Formula	Space group	Functional	Remark	Result	measured
atacamite (ClCu<sub>2</sub>H<sub>3</sub>O<sub>3</sub>)	-	r2SCAN	-	net spin moment 0.00 μB per atom	-
Nb<sub>4</sub>AlC<sub>3</sub>(0001)/GeSe(100) interface	-	r²SCAN+rVV10 with HSE06 band edges	this method failed a lab check: a barrier's change between two metals on one substrate	Schottky barrier Φ<sub>n</sub> 0.21 eV; Schottky barrier Φ<sub>p</sub> 1.12 eV	-
C<sub>51</sub>H<sub>33</sub>Cl<sub>3</sub>O<sub>4</sub>S<sub>4</sub>	No. 1	rVV10	-	unit-cell edge length a 8.849 angstrom; cell parameter along the b axis 9.280 angstrom; c-axis lattice parameter 13.37 angstrom; ρ 1.547 g/cm^3; average nearest-neighbor distance 1.212 angstrom; shortest S–neighbor distance in the first coordination shell 1.464 angstrom	a = 8.976, b = 9.301, c = 13.594 Å (single crystal, 150 K, single-crystal X-ray diffraction, on the paper's own axes)
GeIn<sub>2</sub>Te<sub>6</sub>	No. 15	r²SCAN+rVV10	-	unsigned quadrupole coupling constant (QCC) of Ge 17.6 MHz; highest-frequency Ge NQR line 2.91 MHz	-